Simulation summary

ordered Mg₀.₈Zn₀.₂S in I-4m2 by PET-OMat-S (machine-learned potential) => volume 22.5 Å³/atom
Sc₅Te₄Se₄ in C2/m by r²SCAN+rVV10 => volume 27.2 Å³/atom
KNbMoO6 in P4bm by DFT-PBEsol => volume 13.6 Å³/atom
Pb₂Zn₅S₇ in R3m by HISS => volume 22.9 Å³/atom
Ni3Fe in R-3m by DFT-PBEsol => volume 10.6 Å³/atom; vs lab value: Ni3Fe (Pm-3m): volume 11.14 Å³/atom (diffraction)
HfTa₂NbC₄ in Pmmm by DFT-PBEsol => volume 11.2 Å³/atom
phosphoric acid in P2₁/c by PET-MAD (a learned potential that was trained on r²SCAN), at its own relaxed structure and not DFT's => volume 10.0 Å³/atom; vs lab value: volume 9.77 Å³/atom (295 K, diffraction)
MoSi2-type FeAl2 in I4/mmm by DFT-r2SCAN => volume 12.4 Å³/atom